As measured, C (diamond, Fd-3m) at ambient pressure has a thermal conductivity of 19.5 W/(cm K) (polycrystal, 298 K, CVD, 0.5 mm thick, 30 um grains, steady-state heat flow). When C in Fd-3m (at 10 GPa) is calculated with PET-OMAD-S (machine-learned potential), the mean lattice thermal conductivity at 300 K is 2194 W/(m K) and the mean lattice thermal conductivity at 300 K with a single isotope of each element is 2888 W/(m K).
As measured, unstrained SiC (zincblende, F-43m) has an electron mass of 0.31 m_e. When 3C-silicon carbide (ε_biax = -1.2% in the (001) plane) is calculated with revTPSS, the electron effective mass is 0.28 m_e.
When V3SiB4 in R-3m is calculated with r2SCAN, the density is 4.94 g/cm³, the energy above competing phases is 122 meV/atom, the cohesive energy is 6.07 eV/atom and the states at Fermi level is 0.41 per eV per atom.
We ran r2SCAN+rVV10, for the best-conducting or the mean polarisation on Ti2CF2 in P-3m1 and found that its energy of the lowest plasmon for the best-conducting or the mean polarisation is 7.81 eV.
We ran r2SCAN, averaged at 300 K on CaMgSn2O6 in R3 and found that its mean hole mass is 5.36 mₑ.
When ZrTaC2 in P4/mmm is calculated with PBE, the volume is 12.0 Å³/atom.
We ran PBEsol on CuAu-ordered GaAlAs2 in P-4m2 and found that its shear modulus (Hill average) is 41.11 GPa, its Young's modulus (Hill average) is 103.4 GPa, its Poisson's ratio (Hill average) is 0.257, its Vickers hardness (empirical estimate) is 6.207 GPa and its longitudinal speed of sound in a polycrystal is 5.296 km/s.
When TbAuIn in P63mc is calculated with r2SCAN, the density is 11.21 g/cm³, the energy above competing phases is 76 meV/atom and the states at Fermi level is 0.60 per eV per atom.
Measurements on Ca3NBi (Pm-3m) find a = 4.888 Å (cubic Pm3m anti-perovskite, 305 K). We ran PBEsol on antiperovskite Ca3NBi in Pm-3m and found that its lattice constant a is 4.849 Å, its density is 4.998 g/cm³ and its mean distance to the nearest neighbour is 2.625 Å.
We ran r2SCAN+U on MnICl in Pmm2 and found that its magnetic moment is 0.00 μB/atom.
When Ruddlesden-Popper Sr2HfO4 in I4/mmm is calculated with HSE06, the density is 6.51 g/cm³.
We ran phonons alone in r2SCAN, at 300 K on K2SrCu in R-3m and found that its mean free path of electrons at 300 K in r2SCAN is 37.3 nm.
When Tm3CuGeS7 in P63 (NM calculation) is calculated with r2SCAN, the volume is 19.8 Å³/atom.
When TlBa2O3F in P4/nmm is calculated with HSE06, the computed least direct gap is 2.73 eV.
When Rh2O3 (R-3c) is measured, the density is 8.2 g/cm³ (rhombohedral). We ran r2SCAN on Rh2O3 in R-3c and found that its density is 7.97 g/cm³, its energy above competing phases is 7 meV/atom and its cohesive energy is 4.77 eV/atom.
We ran r2SCAN on Pb2CdF6 in C2/c and found that its density is 7.20 g/cm³, its energy above competing phases is 16 meV/atom and its cohesive energy is 3.85 eV/atom.
When TlSeH in P21/m is calculated with r2SCAN, the mean mass of the heavier carrier is 0.41 mₑ.
When Li3FeF6 in R3 is calculated with PBE+U, the density is 3.03 g/cm³.
When boron oxide-II is calculated with r2SCAN, for one domain at 0 K, the size of the longitudinal piezoelectric coefficient d along c is 1.6 pC/N.
When Mg2PBr in R3m is calculated with HSE06@PBE, the computed smallest direct gap is 1.236 eV.
Experiment gives PtSn (P63/mmc) a = 4.108, c = 5.45 Å (diffraction) and a density of 13.18 g/cm³ (niggliite, nickeline group). We ran PBEsol on NiAs-type PtSn in P63/mmc and found that its lattice constant a is 4.123 Å, its lattice constant c is 5.442 Å, its density is 13.01 g/cm³ and its mean distance to the nearest neighbour is 2.731 Å.
Experiment gives Ni2MnIn (Fm-3m) a saturation moment per atom of 1.1 μB (powder, ground-state spontaneous magnetisation). When Ni2MnIn in Fm-3m is calculated with r2SCAN, the magnetic moment is 1.21 μB/atom.
We ran r2SCAN+rVV10 on Na4Ba3Bi4 in Immm and found that its volume is 34.3 Å³/atom.
We ran PBE on Zn3P2O8 in C2/c and found that its electron effective mass is 0.44 m_e.
We ran PBE on MgZr2Be2 in P4/mbm and found that its magnetic moment is 0.00 μB/atom.
When LaCd2 in P6/mmm is calculated with PBEsol, the formation energy is -0.38 eV/atom.
We ran G0W0@r2SCAN (with r2SCAN's spin-orbit coupling added) on RbBiS2 in R-3m and found that its computed least direct gap by G0W0 with spin-orbit coupling is 2.09 eV and its computed excess of the least direct gap over the band gap by G0W0 with spin-orbit coupling is 0.36 eV.
We ran r2SCAN on Lu3Cd in P63/mmc and found that its density is 10.07 g/cm³, its cohesive energy is 3.62 eV/atom and its states at Fermi level is 0.894 per eV per atom.
We ran r2SCAN on cesium strontium iodide in Cmcm and found that its magnetic moment is 0.00 μB/atom.
When Be3MnO5 in P31m is calculated with r2SCAN+U, the density is 3.83 g/cm³ and the energy above competing phases is 61 meV/atom.
When TlSrBr3 in Cmcm is calculated with r2SCAN+rVV10, the density is 5.10 g/cm³, the energy above competing phases is 31 meV/atom and the cohesive energy is 3.57 eV/atom.
We ran r2SCAN+rVV10 on Zr2NbIn in P4/mmm and found that its volume is 20.8 Å³/atom.